Simulation summary

Formula & Space group & Functional & Result & experimental value \\
\hline
Sn$_3$Zr$_5$ & P6$_3$/mcm & BLYP & formation energy per atom -0.39 eV atom⁻¹ & formation enthalpy -570 kJ/mol \\
GdCo9Si2 & I41/amd & r²SCAN & bulk modulus K 159 GPa & - \\
CsCl-type barium selenide & - & LDA & electron effective mass 0.27 mₑ & - \\
BaCuSe$_2$O$_6$ & P2$_1$/c & r²SCAN & elastic constant C$_{11}$ 47.4 GPa; elastic constant C$_{12}$ 27.7 GPa; elastic constant C$_{13}$ 28.4 GPa; elastic constant C$_{22}$ 63.4 GPa; elastic constant C$_{23}$ 26.9 GPa; elastic constant C$_{33}$ 85.4 GPa & - \\